crystal; symmetry; measured; method; atomic volume [A^3/atom]
cubic NaClO3; -; volume = 14.05 Å³/atom (diffraction); SCAN; 14
Zn2ZrS4; Cm, no. 8; -; r²SCAN+rVV10; 21
CaSc2In3; P2/m, no. 10; -; HSE; 24
TiVS3; P2_1/m, no. 11; -; r²SCAN; 18
Rb2BaCd2Se4; C2/m, no. 12; -; HSE; 35
FeCo; Cmmm, no. 65; FeCo (Pm-3m): volume = 11.66 Å³/atom (diffraction); r²SCAN; 11
Co4InS8; F-43m, no. 216; -; r²SCAN; 18
Ni5Al; Pmmn, no. 59; -; EAM (force field); 12